[measured] Nb3Sn (Pm-3n, Z = 2, X-ray diffraction): unit cell volume = 148 Å³
[measured] LaRhIn (Fe2P type, P-62m, Z = 3): unit cell volume = 207.1 Å³
[measured] (Sr4Sc2O6)Fe2As2 (tetragonal, P4/nmm, Z = 1): unit cell volume = 259.3 Å³
[measured] YbIn3 (Pm-3m, 4 atoms per cell, diffraction): unit cell volume = 98.38 Å³